Simulation summary

Q: What does r2SCAN give for tetragonal GaIn2AgBa (I4mm, No. 107)?
A: The V_zz at the In nucleus is -8.54 ×10²¹ V/m², the EFG asymmetry parameter η at the In site is 0.25, the In quadrupolar coupling magnitude is 159 MHz, the highest NQR transition frequency for In is 26.4 MHz, the V_zz at the Ga nucleus is -1.10 ×10²¹ V/m² and the EFG asymmetry parameter η at the Ga site is 0.00.

Task: estimate the r2SCAN result for orthorhombic PtMgLiO4 (Imma, No. 74).
Answer: V/N 11.0 Å³ per atom

Task: estimate the RPBE result for a tetragonal Ti5SiSb2(100) slab (I4/mcm, No. 140) (remark: on (100), with the saddle 0.57 eV below the gas).
Answer: RPBE energy barrier for dissociative chemisorption of H2O(g) 0.00 eV

Task: estimate the r2SCAN+rVV10 with HSE06 band edges result for the CaMg2As2(10-11)/Ba2CaWO6(001) heterojunction.
Answer: valence band offset ΔE_v (positive if lower in Ba2CaWO6) 3.14 eV and conduction band offset ΔE_c (positive if lower in Ba2CaWO6) 0.74 eV

Q: What does r2SCAN give for trigonal In5CuNi4 (P3m1, No. 156)?
A: The formation energy from the elements is 0.13 eV per atom.

Q: What does r2SCAN+U+rVV10 give for dittmarite-type NH4MnPO4·H2O?
A: The V/N is 8.7 Å³ per atom.
In the lab, it shows a volume of 8.80 Å³/atom (2 K, diffraction).

Q: What does r2SCAN give for rhombohedral Ni8TiSc3 (R3m, No. 160)?
A: The optical dielectric constant (real part, 633 nm) is -17 and the imaginary part of the dielectric function at 633 nm is 21.

Q: What does r2SCAN give for tetragonal RuCo3 (I4/mmm, No. 139)?
A: The reflectivity for light of wavelength 450 nm is 58 %, the reflectivity for light of wavelength 550 nm is 63 %, the reflectivity for light of wavelength 633 nm is 63 % and the reflectivity for light of wavelength 650 nm is 63 %.

Task: estimate the r2SCAN+rVV10 result for triclinic In2MnSeS3 (P1, No. 1) (at 600 K).
Answer: cubic anharmonic force as a percentage of the harmonic force at classical thermal displacements 29, four-phonon scattering as a percentage of all scattering of heat-carrying phonons 20 and percentage of lattice thermal conductivity from wave-like tunnelling 4

Q: What does r2SCAN shifted to the HSE06 gap give for orthorhombic ordered Zr0.5Ti0.5O2 (Cmmm, No. 65)?
A: The static refractive index n(0) is 2.25, the ε_inf is 5.05, the 589 nm refractive index is 2.33, the long-wavelength Δn is 0.174, the birefringence at a wavelength of 589 nm is 0.189 and the Abbe value is 22.
Experimentally, Zr0.5Ti0.5O2 (Pbcn) has a refractive index of 2.2 (film, at 500 nm).

Q: What does r2SCAN give for the (211) surface of CaAg2Ga (Pnma)?
A: The WF is 3.72 eV.

Task: estimate the r2SCAN+rVV10 result for C2H5N9O (P21/c).
Answer: V_zz at the O nucleus -13.2 ×10²¹ V/m², EFG asymmetry parameter η at the O site 0.79, O quadrupolar coupling magnitude 8.15 MHz and highest NQR transition frequency for O 2.23 MHz